With r²SCAN with spin–orbit coupling, we obtain for valence-band holes in α-rubidium azide in I4/mcm, no. 140 a maximum power factor per unit relaxation time (PF/τ) at 300 K of 10 ×10¹⁰ W/(m K² s), a maximum power factor per unit relaxation time (PF/τ) at 600 K of 19 ×10¹⁰ W/(m K² s) and a maximum power factor per unit relaxation time (PF/τ) at 900 K of 21 ×10¹⁰ W/(m K² s).
Calculations on a Pt/ZnSe(001) Schottky junction with r2SCAN yield an interfacial energy γ of 0.76 J/m^2.
With PBEsol, we obtain for CdGa2PbAs4 in I-42m, no. 121 a theoretical bandgap of 0.0 eV.
Calculations on ordered Hf1.5Zr1.5Pt2 in Pm, no. 6 with r2SCAN yield a Hf 5d PDOS at E_F (states/eV/Hf atom) of 0.99, a Zr 4d PDOS at E_F (states/eV/Zr atom) of 1.31 and a Pt 5d PDOS at E_F (states/eV/Pt atom) of 0.22.
With rSCAN, we obtain for Nb2PtNi in P4/mmm, no. 123 a density of states within about 0.2 eV of the Fermi energy of 0.723 states/eV per atom.
With r2SCAN, we obtain for Ba2CaO3 in C2/c, no. 15 (+3.6% shear, axes [001] and [010]) an E(ε) − E(0) of 2.082 meV/atom and a tangential stress of 0.908 GPa.
With LDA, we obtain for ZrTeSe4 in C2/m, no. 12 a harmonic mean of the directional hole effective masses of 0.155 mₑ.
With r²SCAN+U+rVV10, we obtain for AuVCl6 in P-1, no. 2 a ρ of 3.79 g/cc and a signed distance to the hull of all other phases (positive above) of 16 meV/atom.
With r2SCAN, we obtain for Sc2Zr3C5 in R-3m an enthalpy of formation of -0.7 eV per atom.
Calculations on recoil-free γ-ray resonance absorption by antimony-121 in RaMg2Sb2 in P-3m1, no. 164 with r²SCAN+rVV10 yield a Sb Mössbauer isomer shift with respect to InSb of 1.39 mm/s, an eQV_zz(Sb) of 0.33 mm/s, a V_zz(Sb) of -0.75 ×10²¹ V/m² and a η of the EFG at Sb of 0.00.
With HSE06 with spin–orbit coupling, we obtain for the junction between GaSb and MgSTe (75% Te) on a (110) GaSb substrate (remark: this method failed a lab check: barrier for electrons) a conduction band offset of MgS0.25Te0.75 with respect to GaSb of 0.594 eV.
Calculations on Fe2Pd8Ag in C2/m, no. 12 with PBEsol+SOC yield a magnetic moment of 0.8 μB/atom.
Calculations on In vacancy in AgCdInS3 in Cm with r²SCAN+rVV10 with HSE06 band edges (remark: further charges may be stable) yield a ZPL position for hole capture by a center of charge 0 of 0.98 eV, a structural relaxation energy after a defect of charge 0 captures a hole of 0.91 eV, an average phonon energy ⟨ħω⟩ for hole trapping at a defect of charge 0 of 14 meV, a lower limit on the Huang–Rhys factor for hole capture by a center of charge 0 of 65.6 and a crossing-point barrier for nonradiative multiphonon hole capture by the center in charge state 0 of 0.00 eV.
Measurements on Ba5Nb4O15 (P-3m1) find a band gap of 3.91 eV (powder, diffuse reflectance onset). Calculations on Ba5Nb4O15 in P-3m1 with HSE06 yield a theoretical bandgap of 4.2 eV.
With PBEsol, we obtain for ZrHf2C2 in Immm, no. 71 a lowest zone-center optical phonon frequency (negative if imaginary) of 157.3 cm⁻¹, an electron-phonon coupling parameter of 0.333 and an electron mean free path at 300 K of 7.055 nm.
With r2SCAN, we obtain for SrCuGa2 in Cmcm an elastic tensor component C11 of 122 GPa, an elastic tensor component C12 of 29.1 GPa, an elastic tensor component C13 of 47.9 GPa, an elastic tensor component C22 of 85.2 GPa, an elastic tensor component C23 of 25.2 GPa and an elastic tensor component C33 of 109 GPa.
Calculations on RbPb2VCl8 in P2/m, no. 10 with r²SCAN+U+rVV10 shifted to the HSE06 gap yield an absorption threshold for vertical transitions at α = 1 μm⁻¹ of 2.91 eV, a theoretical offset of the absorption onset above the band gap of 0.05 eV, an absorption threshold for vertical transitions at α = 10 μm⁻¹ of 4.73 eV, a coefficient of direct absorption for 589 nm light of 0.00 per μm and a limiting efficiency of a 0.5-micrometre-thick solar cell based on the direct absorption spectrum of 2.9 %.
Experimentally, SrHfO3 (Pnma) has a thermal conductivity of 5.125 W/(m K) (polycrystal, 300 K). Experimentally, SrHfO3 (orthorhombic perovskite, Pnma) has a thermal conductivity of 4.54 W/(m K) (ceramic, 298 K, 91% dense, laser flash). With r2SCAN, we obtain for SrHfO3 in R-3 a lowest zone-center optical phonon frequency (negative if imaginary) of 115.7 cm⁻¹, an isotropic average of the lattice thermal conductivity tensor at 300 K of 7.738 W/(m·K), a lattice thermal conductivity perpendicular to the c axis at 300 K of 8.603 W/(m·K) and an average lattice thermal conductivity of the isotopically pure crystal at 300 K of 7.755 W/(m·K).
Calculations on a-Te43Ge26Se24Ag7 with r²SCAN+rVV10 (remark: a learned potential made the glass; this method failed its lab check; its conductivities tend to be low) yield an Allen-Feldman thermal conductivity at 300 K of 0.146 W/(m·K) and a thermal diffusivity at 300 K of 0.112 mm²/s.
With M05-2X, we obtain for the Nb_In defect in WZ indium monophosphide (1 in every 18 substituted) a total magnetic moment per cell of 2 Bohr magnetons and a maximum local spin moment of 1.430 Bohr magnetons.
Calculations on Sr2MgZn2 in P4/mbm with r2SCAN yield an imaginary part of the dielectric constant due to interband transitions at 0.5 eV of 62, an imaginary part of the dielectric constant due to interband transitions at 0.75 eV of 42, an imaginary part of the dielectric constant due to interband transitions at 1 eV of 30, an imaginary part of the dielectric constant due to interband transitions at 1.25 eV of 19, an imaginary part of the dielectric constant due to interband transitions at 1.5 eV of 10 and an imaginary part of the dielectric constant due to interband transitions at 2 eV of 5.6.
With HSE06, we obtain for the Pb_Ti defect in a-Ti0.3333O0.6667 (⟨…⟩ over sites) (remark: this method missed its lab check; a learned potential made the glass) a vertical charge transition level above the VBM, charge +1 to 0 of 2.23 eV, an unrelaxed charge transition level, energy below E_CBM, +1 → 0 in the +1 geometry of 2.02 eV, a vertical charge transition level above the VBM, charge 0 to -1 of 3.98 eV, an unrelaxed charge transition level, energy below E_CBM, 0 → -1 in the 0 geometry of 0.26 eV, a vertical charge transition level above the VBM, charge -1 to 0 of 1.41 eV and an unrelaxed charge transition level, energy below E_CBM, -1 → 0 in the -1 geometry of 2.83 eV.
Calculations on CaCu5-type YCu5 with r2SCAN yield a pressure shift rate of the highest-frequency vibrational mode of 5.1 cm-1/GPa, a γ_i of the highest-frequency mode of 2.35, a min. Grüneisen γ (modes ≥ 50 cm-1) of 0.1 and a K_0 of 123 GPa.
With r2SCAN, we obtain for Rb2Tl2CdF6 in C2/m, no. 12 an energy separation between the two highest valence bands of 0.28 eV.